Sr2Pd4GeSi3 [P-4m2]
functional: r2SCAN
quadrupole coupling size (Ge): 51.8 MHz
highest NQR line (Ge): 8.64 MHz

Tl2Ag2PuSe4 [C2/m]
functional: r2SCAN+rVV10
electron effective mass: 5.10 m_e

Cs3Ca2CdF9 [P-3m1]
functional: r2SCAN
electron density of states mass: 0.66 m_e
effective density of conduction states at 300 K: 1.3e+19 per cm³
distance to the next conduction band: 2.05 eV
hole mass: 7.4 m_e
hole density of states mass: 17 m_e
effective density of valence states at 300 K: 1.7e+21 per cm³

Ag2CdSnS4 [Pmn21]
functional: GW (G0W0 from r2SCAN)
quasiparticle weight at valence top: 0.75
quasiparticle weight at conduction bottom: 0.79

BaAg2Si2 [I4/mmm], +1% (110) biaxial strain
functional: r2SCAN+SOC
density of states within about 0.2 eV of the Fermi level: 0.350 states/eV per atom
energy relative to the unstrained cell: 1.789 meV/atom
mean in-plane stress, positive in tension: 1.282 GPa

1L-MoTe2/Pb(111)
functional: r2SCAN+rVV10
unrelaxed work of separation: 0.416 J/m²
spacing: 3.462 Å
work function of the contact: 3.911 eV
change of vacuum level on adding the sheet: 0.292 eV

Y3AuS6 [P-1]
functional: r2SCAN + SOC
valence spin splitting: 0.00 meV
valence spin splitting coefficient α: 0.00 eV Å
conduction spin splitting: 0.00 meV
conduction spin splitting coefficient α: 0.00 eV Å

Ag3PS4 [Pmn21], -1.2% uniaxial strain along [010]
functional: GLLB-SC
electron effective mass: 0.24 m_e

Gd2S3-type Sc2O3
functional: r2SCAN
volume: 10.3 Å³/atom
lab value: Sc2O3 (Ia-3): volume = 11.80 Å³/atom (diffraction)

beta-GaSe, Sb atom occupying a Se lattice site
functional: r2SCAN+rVV10 with HSE06 band edges
zero phonon line (electron capture at charge 0): 1.63 eV
relaxation energy (electron capture at charge 0): 0.26 eV
mean phonon energy (electron capture at charge 0): 18 meV
lower bound on the Huang Rhys factor (electron capture at charge 0): 14.2
classical barrier to nonradiative capture (electron capture at charge 0): 1.78 eV
emission peak if radiative (electron capture at charge 0): 1.37 eV

Sn4SeS3 [Pmn21]
functional: HSE06
calculated least direct gap: 0.77 eV
calculated band gap with spin-orbit coupling: 0.76 eV
calculated least direct gap with spin-orbit coupling: 0.76 eV
lab value: SnS0.75Se0.25 (alloy, orthorhombic, Pnma): smallest direct gap = 1.2 eV (film, UV-Vis transmission)

1L-ZrNCl/Bi(01-12)
functional: r2SCAN+rVV10
unrelaxed work of separation: 0.260 J/m²
work function of the contact: 4.181 eV